First-principles data

Ru2Sr2O7 [No. 227] | HSE06 | calculated band gap 0.0 eV
SnLi2TeO6 [No. 34] | GW (G0W0@r2SCAN) | calculated band gap 5.0 eV; vs experiment: band gap = 4.0 eV
AgInTeSe [I212121] | HSE06 | calculated band gap 0.9 eV
hexagonal LaH3O3 [P63/m], (0001) surface, 9.5 Å film | PBEsol | calculated band gap 4.1 eV
Al2ZnSc [No. 123] | r²SCAN | calculated band gap 0.0 eV
BiRbO2 [No. 57] | HSE06 | calculated band gap 3.7 eV
TaLiNaCsS4 [No. 82], at p = 1 GPa | HSE06 | calculated band gap 3.5 eV
AgC4As3 [No. 46] | LDA | calculated band gap 0.0 eV
AgFr2Cl7 [No. 139] | HSE06 | calculated band gap 1.7 eV
CdMg2S3 [No. 43] | HSE06 | calculated band gap 3.6 eV
ordered Hg0.75Mg0.25S [No. 38] | LDA (remark: doubtful: the gap is so narrow that the bands may be crossed or inverted) | calculated band gap 0.1 eV
β-tridymite silica [No. 194], +2.4% shear, axes [1-100] and [0001] | r²SCAN | calculated band gap 6.0 eV; vs experiment: unstrained SiO2 (amorphous, fused silica): band gap = 9.0 eV (298 K)